compound  symmetry  experiment  functional  bulk modulus [GPa]
LiCuSnO4  C2/m  -  r2SCAN meta-GGA  106
Sc4AlN3  No. 194  -  r2SCAN meta-GGA  147
YFeRuP2  No. 119  -  r2SCAN meta-GGA  161
La3Ag2Al7  R-3m  -  r2SCAN meta-GGA  80
rhombohedral Bi2Se3  No. 166  bulk modulus = 53 GPa (rhombohedral tetradymite, 300 K, high-pressure powder XRD)  r2SCAN+D4  31
CaPd4InSn2  No. 166  -  r2SCAN meta-GGA  88
Y4ZnInAl2  No. 166  -  r2SCAN meta-GGA  65
Na4(SeO4)2·3H2O  Fdd2  -  r2SCAN meta-GGA  34
Ni4RhCu4  No. 139  -  r2SCAN meta-GGA  189
ZrFe3  No. 166  -  r2SCAN meta-GGA  152
CaMoSiO5  No. 15  -  r2SCAN+U  127
ScNbCu4Ga2  No. 123  -  MACE-MPA-0 (machine-learned potential)  102
Sr2Pd3ZnSi4  No. 115  -  HSE06 hybrid DFT  95
NH4Sn(SO4)F  No. 14  -  r2SCAN+rVV10  26
ZrTaSi  No. 139  -  r2SCAN meta-GGA  162
Zn(C2H5N5)(CO3)  No. 33  -  r2SCAN+rVV10  21